Simulation summary

* anatase HfO2: DFT-r2SCAN atomisation energy per atom including spin-orbit effects 7.67 eV per atom [expt.: HfO2 (phase not stated): cohesive energy 7.815 eV per atom (heats of formation)]
* NaClF4 (I-4m2): DFT-r2SCAN electron effective mass in the ab plane 1.5 m_e, electron m* (∥ c) 6.7 m_e
* Na2HgSiO4 (I-42m): DFT-r2SCAN cell volume per atom 14 A^3/atom
* HfZr2CrN4 (C2, no. 5): DFT-r2SCAN cell volume per atom 11 A^3/atom
* Mg4RuIrGe2 (P-6m2, no. 187): PBEsol + spin-orbit coupling EPC constant λ 0.55, proportion of the total e-ph coupling strength λ carried by the three lowest-lying branches 39 %, SC transition temperature (Tc) 1.5 K, superconducting Tc from anisotropic theory 2.1 K, superconducting transition temperature from the McMillan formula 1.8 K, Allen–Dynes Tc 1.8 K
* Au(111) on Mo2N(100) (anti-anatase structure): r²SCAN+rVV10 separation work 2.76 J m-2, work of adhesion (capped at twice the metal surface energy) 2.45 J m-2, contact angle 0 degrees, interfacial distance 2.39 Å
* InSb2S4F (C2/m), holes: r²SCAN + spin-orbit coupling Seebeck coefficient (1e+18 cm⁻³ doping, 600 K) 671 μV K⁻¹, Seebeck coefficient (1e+19 cm⁻³ doping, 600 K) 472 μV K⁻¹, Seebeck coefficient (1e+20 cm⁻³ doping, 600 K) 276 μV K⁻¹, Seebeck coefficient (1e+21 cm⁻³ doping, 600 K) 107 μV K⁻¹
* BaRuAs (P4/nmm, no. 129), lattice parameters set to BaRuP values: DFT-r2SCAN density of electronic states g(E) within roughly 0.2 eV on either side of the Fermi level 0.639 states/eV per atom
* BaSrNi2Zn2Si2Ge2 (C222), 1 + 1 superlattice: PET-OMat-S (machine-learned potential) bulk modulus B 68 GPa
* Cr3Se2S2 (C2/m, no. 12): DFT-HSE06 calculated Eg (one spin channel) 2.43 eV
* Y2SeO6 (I-42m, no. 121), ε_biax = -1% in the (110) plane: DFT-r2SCAN cell volume per atom 13 A^3/atom
* Ca4PtAg2 (R-3m): DFT-r2SCAN N(EF) including spin-orbit coupling 0.57 per eV per atom
* rhenium(0001)/Pb-terminated tetragonal perovskite-type lead titanate (100): r²SCAN+rVV10 (remark: this method failed a lab check: a work of adhesion's change between two substrates) separation work 1.03 J m-2, work of adhesion (capped at twice the metal surface energy) 1.03 J m-2, contact angle 133 degrees
* Tb2Au5F21 (P-1, no. 2): DFT-r2SCAN average volume of terbium atoms by Bader partitioning 12.7 Å3, average volume of gold atoms by Bader partitioning 18.5 Å3, average volume of fluorine atoms by Bader partitioning 13.9 Å3
* FeTa2N3(10-12) surface (P6_3/mmc, no. 194): DFT-r2SCAN E_surf 2.3 J m-2
* Cs2NaMnF6 (I4/mmm): r²SCAN+U E_form -3.0 eV per atom
* CsNiBr3 (P6_3/mmc, no. 194): PBEsol+DMFT max. long-lived d moment (PM state) 1.880 μ_B, max. d-shell μ_inst 1.913 μ_B
* Fe3GaSi2 (P6/mmm, no. 191), wavelength: 413, thickness: 10: DFT-r2SCAN lowest principal plasma energy 2.11 eV, principal plasma energy ratio ħω_p,mid/ħω_p,max 0.63, reflectivity R(λ = 413 nm) 43 %, −ε′/ε″ (413 nm) 0.00, L* 79, a* (CIE 1976 L*a*b*) -2
* ordered Cs0.625Rb0.375Cl (R-3m, no. 166): r²SCAN+rVV10 shifted to the HSE06 gap lowest photon energy with direct absorption coefficient α_dir ≥ 1 μm⁻¹ 6.31 eV, calculated absorption onset relative to the band gap 0.12 eV, lowest photon energy with direct absorption coefficient α_dir ≥ 10 μm⁻¹ 6.86 eV, α_dir(589 nm) 0.00 per μm, η_max of an ideal 0.5 μm thick solar cell (direct transitions only) 0.0 %
* Cs4Ta2S11 (Pca2_1, no. 29): r²SCAN+rVV10 shifted to the HSE06 gap long-wavelength limit of the optical refractive index n∞ 2.19, electronic contribution to the dielectric constant 4.78, refractive index n (λ = 589 nm) 2.32, double refraction at long wavelengths 0.065, birefringence at 589 nm 0.084, lowest photon energy with direct absorption coefficient α_dir ≥ 1 μm⁻¹ 2.80 eV
* RaRu2Xe5F22 (Fmmm): DFT-r2SCAN magnitude of the Ru spin magnetic moment with spin-orbit coupling 1.61 μ_B, total spin magnetic moment with spin-orbit coupling 5.98 μB per formula unit
* ordered Hf0.5Zr0.5O2 (Pc, no. 7), Y-on-Hf substitution paired with an Y-on-Zr substitution, ordered arrangement of the alloy atoms: DFT-HSE06 binding energy of the complex for EF = Ev + Eg/2 (isolated defects minus complex) -0.12 eV, binding energy of the complex for n-type limit, EF = Ec (isolated defects minus complex) -0.12 eV, binding energy of the complex for neutral pair from neutral constituents (isolated defects minus complex) 0.53 eV
* Y8GaTe4Se3 (R-3m, no. 166): r²SCAN+rVV10 EFG Vzz (Ga) -0.08 ×10²¹ V/m², Ga-site field-gradient asymmetry parameter 0.00, magnitude of CQ(Ga) 0.332 MHz, highest Ga NQR frequency 0.166 MHz, EFG Vzz (Se) 1.63 ×10²¹ V/m², Se-site field-gradient asymmetry parameter 0.74
* ThIr3B2 (P6/mmm, no. 191): DFT-r2SCAN cell volume per atom 14 A^3/atom [expt.: volume 13.84 Å³/atom (diffraction)]
* CoCu (P-3m1, no. 164): DFT-r2SCAN shortest Co–Co bond length 2.46 Å, shortest Cu–Cu bond length 2.49 Å
* ordered BeSiAs1.5P0.5 (C2, no. 5): DFT-r2SCAN CB effective mass me* at 6° from the a* direction 0.26 m_e, effective mass of electrons at an angle of 6° to the crystallographic c axis 0.55 m_e, conduction-band effective mass along b 0.80 m_e
* MgPd4Ag3 (I4/mmm): DFT-r2SCAN partial DOS of Pd 4d states at EF per eV and Pd atom 0.35, partial DOS of Ag 4d states at EF per eV and Ag atom 0.051
* K4CePa3O12 (Im-3m, no. 229): DFT-r2SCAN DOS at EF 0.41 per eV per atom
* ordered EuI0.5Br1.5 (P6_3mc, no. 186): DFT-HSE06 calculated minimum direct energy gap 3.25 eV, bandgap calculated with spin–orbit coupling (SOC) 2.89 eV
* AgCuAl2Se4 (I-42m, no. 121), mobile holes (h⁺): HSE06 + spin-orbit coupling Seebeck coefficient (1e+18 cm⁻³ doping, 300 K) 482 μV K⁻¹, Seebeck coefficient (1e+19 cm⁻³ doping, 300 K) 298 μV K⁻¹, Seebeck coefficient (1e+20 cm⁻³ doping, 300 K) 159 μV K⁻¹, Seebeck coefficient (1e+21 cm⁻³ doping, 300 K) 64 μV K⁻¹
* Sr2IrZn (R3m), (11-20) surface, 6.5 Å film: DFT-PBEsol density of electronic states g(E) within roughly 0.2 eV on either side of the Fermi level 0.714 states/eV per atom
* BaMg4Ga (Pmma, no. 51): DFT-r2SCAN E_form -0.2 eV per atom